EuIn2As2 (space group #194) / PBE0 / calculated band gap Eg: 0.34 eV [lab value: EuIn2As2 (P63/mmc): band gap 0.1 eV (doped, infrared interband onset)]
rock salt AlN, -1.5% strain applied along the [001] axis / MN12-L / calculated band gap Eg: 6.28 eV [lab value: unstrained AlN (phase not stated): band gap 6.2 eV (298 K, second group's measurement, ±0.1 eV, optical absorption)]
NbZnGa (space group #129), (100) facet, film thickness 3.7 Å / HSE06 / calculated band gap Eg: 0.00 eV
BiHfTe (space group #166) / r²SCAN+rVV10 / calculated band gap Eg: 0.00 eV
La4SnSe3 (space group #139) / r²SCAN+rVV10 / calculated band gap Eg: 0.00 eV
BaInSiH (space group #156) / DD-RSH-CAM / calculated band gap Eg: 0.88 eV
Bi2MnO6 (space group #149) / HSE06 / calculated band gap Eg: 1.91 eV
Li3BiS3 (space group P-31m) / HSE06 / calculated band gap Eg: 2.75 eV
Sr2CrF8 (space group #12) / HSE06 / calculated band gap Eg: 3.01 eV
SrMg6Ga4 (space group #187) / r2SCAN / calculated band gap Eg: 0.00 eV
Al1.25Y0.75O3 (space group #167), random alloy / HSE06 (remark: The cell didn't keep the structure that is given, since its atoms moved up to 1.3 Å from their sites, so its values are those of a distorted form) / calculated band gap Eg: 5.78 eV [lab value: undoped Al1.25Y0.75O3 (garnet, Ia-3d): optical gap 6.2 eV (approximate, ultraviolet absorption)]
In3GaAl6As6Sb4 (space group C2), -1% uniaxial strain along [100] / HSE06 / calculated band gap Eg: 1.36 eV
Cs2ReBr4Cl2 (space group #12) / r²SCAN+rVV10 / calculated band gap Eg: 1.88 eV
NaGd2CuS4 (space group #63) / HSE06 / calculated band gap Eg: 1.89 eV
Ba4LaO(BO3)3 (space group #8) / HSE06 / calculated band gap Eg: 5.44 eV
CaCdO2 (space group #123), superlattice, 1/1 stacking / PBEsol+D3(BJ) / calculated band gap Eg: 0.43 eV [lab value: Cd0.5Ca0.5O (alloy, Fm-3m): optical gap 2.83 eV]
Mg2ZnP2 (space group #156) / LDA / calculated band gap Eg: 0.79 eV
K2RbSc3Te6 (space group #8) / DD-r²SCANH / calculated band gap Eg: 1.99 eV
Mg3Zn3HfO8 (space group #12) / HSE06 / calculated band gap Eg: 3.80 eV
NiIrZn (space group #107) / r2SCAN / calculated band gap Eg: 0.00 eV
CaGe4O9 (space group #150) / HSE06 / calculated band gap Eg: 5.12 eV
MgMn2Te3 (space group I-4m2) / HSE06 / calculated band gap Eg: 3.03 eV
Nb2CN (space group #164), +0.75% isotropic strain within the (10-10) plane / PBEsol / calculated band gap Eg: 0.00 eV
Ba2NiRuSi2 (space group #115) / HSE06 / calculated band gap Eg: 0.00 eV
Ba2Ag2S2Se (space group #12), -1.5% isotropic strain within the (001) plane / N12 / calculated band gap Eg: 1.22 eV
Mo2ZrN (space group #65), at the lattice parameters of Hf2ZrN / rev-vdW-DF2 / calculated band gap Eg: 0.00 eV
Ge2Zn2SeTe3 (space group #156) / MS-B86bl (remark: doubtful: the gap is so narrow that the bands may be crossed or inverted) / calculated band gap Eg: 0.04 eV
ScAgTe2 (space group #113) / LDA / calculated band gap Eg: 0.38 eV
SnZn4S3Se2 (space group #44) / RS-DDH / calculated band gap Eg: 1.56 eV
CoN (space group #216), -3% strain applied along the [110] axis / HSE06 / calculated band gap Eg: 0.00 eV
Ga2Cr3O12 (space group R-3) / r2SCAN / calculated band gap Eg: 2.56 eV
CsKAgSb (space group #40), (110) facet, film thickness 5.1 Å / r2SCAN / calculated band gap Eg: 0.38 eV